Computed values

Ga₄P₄SZn in #160 by r²SCAN+rVV10 → κ_lat along the a axis at room temperature from the phonon Boltzmann equation in r2SCAN 36.10 W/mK, lattice thermal conductivity along the b axis at room temperature (BTE, r2SCAN) 36.10 W/mK, κph ∥ c (300 K, BTE, r2SCAN) 26.12 W/mK, phonon mean free path at 50% cumulative lattice thermal conductivity at room temperature (BTE, r2SCAN) 338.1 nm, isotopically pure average lattice thermal conductivity at room temperature (r2SCAN, BTE) 34.88 W/mK, proportion of heat-carrying phonon scattering due to four-phonon interactions in an r2SCAN BTE calculation at room temperature 15.3 %
Ga2GeV12S24 in Imm2 by r2SCAN meta-GGA → pressure derivative of the band gap 3.7 meV/GPa, calculated ∂Eg/∂(ln V) -0.27 eV, d ln M/d ln V 0.73, bulk modulus (K) 72.7 GPa
Zr4N3 in C2/m by r2SCAN meta-GGA → (ρλ)_max (worst transport axis) 21.9 ×10⁻¹⁶ Ω m²
CrPt₉Ta₂ in #123 by r2SCAN meta-GGA → Drude plasma frequency 2.57 eV, rms electron group velocity at EF 3.79 ×10⁵ m/s, λ × ρ0 34.4 ×10⁻¹⁶ Ω m², lowest Drude plasma frequency 2.10 eV, largest principal plasma frequency 2.78 eV, resistivity × MFP along the best axis 29.7 ×10⁻¹⁶ Ω m²
MgSiₓGe₁₋ₓN₂ (x = 0.375) in #33, substitutionally disordered alloy by r2SCAN meta-GGA → formation energy -0.97 eV atom⁻¹
Mg₂MoNbO₆ in #146 by r²SCAN+U → absolute value of the nuclear quadrupole coupling constant of molybdenum 0.408 MHz, highest NQR transition frequency for Mo 0.123 MHz
MgO(001) (rock salt structure) with a Sn(100) overlayer by r²SCAN+rVV10 → equilibrium interfacial distance d0 3.10 angstrom
CaMg₅Y₂ in #139 by r2SCAN meta-GGA → Drude plasma frequency 3.42 eV, rms electron group velocity at EF 4.19 ×10⁵ m/s, λ × ρ0 19.3 ×10⁻¹⁶ Ω m², lowest Drude plasma frequency 3.10 eV, largest principal plasma frequency 3.97 eV, resistivity × MFP along the best axis 15.0 ×10⁻¹⁶ Ω m²
BF₄In in #62 by r²SCAN+rVV10 → volume 14.8 Å³ per atom; vs expt.: volume 16.09 Å³/atom (diffraction)
kyawthuite (BiO₄Sb) in #15 by r2SCAN meta-GGA → mass per unit volume 8.31 g/cm^3, energy above the convex hull of competing phases -73 meV atom⁻¹, E_coh 4.21 eV atom⁻¹
R-3m SnSb2Te4(0001) on Fm-3m Cs2TeCl6(111) by r²SCAN+rVV10 with HSE06 band edges → valence band offset Ev(SnSb₂Te₄) − Ev(Cs₂TeCl₆) 2.03 eV, conduction band offset Ec(SnSb₂Te₄) − Ec(Cs₂TeCl₆) -0.94 eV
C₁₀H₈CoN₆O₄S₂ in #2 by r²SCAN+rVV10 and HSE06 → low-frequency dielectric constant 5.0
chalcopyrite MgN₂Si, temperature: 300, grain: 20 by Boltzmann equation in the hybrid HSE06 → orientationally averaged κph at room temperature from the BTE with HSE06 force constants 63.14 W/mK, min. principal κL (300 K, BTE, HSE06) 57.81 W/mK, κph anisotropy ratio (max/min, 300 K, HSE06-BTE) 1.14, mean frequency-normalised phonon linewidth at room temperature from HSE06 Boltzmann transport 0.37 %, fractional contribution of the wave-like channel to κph at room temperature (BTE, HSE06 force constants) 0.55 %, average lattice thermal conductivity at room temperature for a grain size of 20 nm (HSE06) 13.7 W/mK; vs expt.: MgN2Si (Pna21): thermal conductivity 21.9 W/(m K) (ceramic)
C₂S₂ScZr₃ in #156 by r2SCAN meta-GGA → G-modulus 118 GPa, E 284 GPa, Poisson ratio (ν) 0.21, mass per unit volume 5.46 g/cm^3, bulk modulus (K) 162 GPa, AU 0.02
AgRh₂Ru in #123 by DFT (PBEsol) → volume 14.2 Å³ per atom
CuF₂O₆S₂ in #2 by r²SCAN+U+rVV10 → net magnetization 0.09 μB per atom
Hg₄MgSe₅ in #119, mobile electrons by r²SCAN with spin–orbit coupling (remark: The undoped crystal's own electrons and holes change the coefficient by 10 μV/K or more up to 10¹⁸ per cm³ at 300 K, up to 10¹⁸ at 600 K and up to 10¹⁹ at 900 K, and the second set's often at heavier doping and lower temperature too. Those values hang on the gap, and on giving electrons and holes the same relaxation time. r2SCAN can close a real gap. HSE06 gives these bands a gap of 0.32 eV) → Seebeck coefficient (1e+18 cm⁻³ doping, 900 K) -76 μV/K, Seebeck coefficient (1e+19 cm⁻³ doping, 900 K) -88 μV/K
zinc-blende InSb in #216, In vacancy (V_In) by r²SCAN+rVV10 with HSE06 band edges (remark: further charges may be stable) → charge-state transition level (-3/+1) referenced to the VBM 0.32 eV, charge-state transition level (-3/+1) under the CBM 0.05 eV
Pd₈SeSi₂ in #12 by r2SCAN meta-GGA → unscreened Drude plasma frequency ħω_p 4.19 eV, lowest principal unscreened plasma frequency 3.28 eV, ħω of the lowest plasmon 17.04 eV, plasmonic FOM (−Re ε/Im ε) at 633 nm 0.18, solar absorptance αs (opaque) 40 %, VLT (10 nm film) 26 %
BiHgI in #12 by r²SCAN+rVV10 → formation energy -0.21 eV atom⁻¹
I₈K₃MnNa₃ in #166 by r²SCAN+U+rVV10 → E_above_hull 24 meV atom⁻¹, mass per unit volume 3.59 g/cm^3, energy of formation including the spin-orbit interaction -1.397 eV atom⁻¹
Al₈CoPd₂ in #12 by r2SCAN meta-GGA → σ_abs/V for a small spherical nanoparticle in water at λ = 400–700 nm 12 μm²/μm³, σ_abs/V for a small spherical nanoparticle in water at λ = 700–1350 nm 4.8 μm²/μm³
AsCaSbSrZn in #36, (010) surface plane, top layer Sr, then As by r²SCAN+rVV10 → outward displacement of the outermost Sr atoms relative to the slab centre -0.32 angstrom
Ca5Ge3 on Ge(001) by r²SCAN with HSE06 band edges → n-type SBH 0.377 eV, p-type SBH 0.276 eV